First-principles data

Task: estimate the r²SCAN+rVV10 result for TiLi3KS4 (P-43m).
Answer: calculated density 1.74 g/cm3, decomposition energy ΔE_d (compound minus competing phases) 38 meV/atom and cohesive energy E_c 4.08 eV/atom

Q: What does PET-MAD-S 1.6+D3(BJ) (machine-learned potential) give for a two-dimensional (2D) nanosheet of BiSbSeTe2 (R3m) (thickness of 2 layers)?
A: The energy of cleavage is 0.35 J/m2.

In experiments on Pb3La (Pm-3m), the volume is 30.16 Å³/atom (diffraction).
Task: estimate the LDA result for Pb3La (Pm-3m).
Answer: average volume per atom 28.1 Å³ per atom

In experiments on SrS (Fm-3m) at ambient pressure, the band gap is 4.1 eV (298 K).
Q: What does r²SCAN give for B1 strontium monosulfide (external pressure of 3 GPa)?
A: The calculated band gap is 2.84 eV.